HSE06+D3(BJ) gives a sheet of NbS2 (space group R3m, #160) (4-layer) a work function of 5.41 eV.
r2SCAN+rVV10 gives Au(001) on S-ended Ti2SC(0001) (211 MAX structure) a work of separation of 1.44 J/m², a work of adhesion (at most twice the metal's surface energy) of 1.44 J/m², a contact angle of 88.0 degrees and a spacing of 2.42 Å.
r2SCAN+rVV10 with HSE06 band edges gives Si vacancy in SnSiSe3 (space group P21/c) (in the growth that favours it most) (remark: further charges may be stable) a formation energy with Fermi level at valence band top (charge +2) of 1.50 eV, a formation energy with Fermi level at valence band top (charge +1) of 1.70 eV, a formation energy with Fermi level at valence band top (charge 0) of 1.72 eV, a formation energy with Fermi level at valence band top (charge -1) of 2.29 eV, a formation energy with Fermi level at valence band top (charge -2) of 2.59 eV and a formation energy with Fermi level at valence band top (charge -3) of 4.63 eV.
DFT-r2SCAN gives MgNiIn3 (space group P21/m, #11) a volume of 20.8 Å³/atom.
DFT-r2SCAN predicts that WAlSi (space group I4mm, #107) has a mean Bader basin volume (W) of 21.2 Å³, a mean Bader basin volume (Al) of 5.9 Å³ and a mean Bader basin volume (Si) of 15.7 Å³.
DFT-PBEsol gives Ga2Al2N3As (space group P3m1, #156) a lowest optical phonon at the zone centre (negative if imaginary) of 46.93 cm⁻¹.
MACE-MPA-0 (machine-learned potential) predicts that ordered ZnSe0.5S0.5 (space group R3m, #160) has a lowest optical phonon at the zone centre (negative if imaginary) of -100.4 cm⁻¹.
DFT-r2SCAN gives Ba2LaNbO6 (space group Fm-3m, #225) an energy above hull of 26 meV/atom, a cohesive energy of 6.42 eV/atom and a density of 6.08 g/cm³.
optPBE-vdW predicts that CdZnGe2Bi4 (space group I-4) has a density of states within about 0.2 eV of the Fermi level of 0.164 states/eV per atom.
DFT-r2SCAN predicts that YZrP (space group I4/mmm) has an interband ε2 (3 eV) of 11 and an interband ε2 (5 eV) of 9.7.
As measured, unstrained HgCr2O4 (Fd-3m) has a volume of 11.53 Å³/atom (293 K, diffraction). PET-OMat-S (machine-learned potential) gives HgCr2O4 (space group I41/amd) (-3% biaxial strain in the (100) plane) a volume of 12.0 Å³/atom.
Experimentally, unstrained ZrAs (P63/mmc) has a resistivity of 393 μΩ cm (powder, 300 K, four-lead). DFT-r2SCAN gives TiP-type ZrAs ([11-20]–[0001] shear strain: +3.6%) a phonon-limited resistivity at 300 K of 38.6 μΩ cm.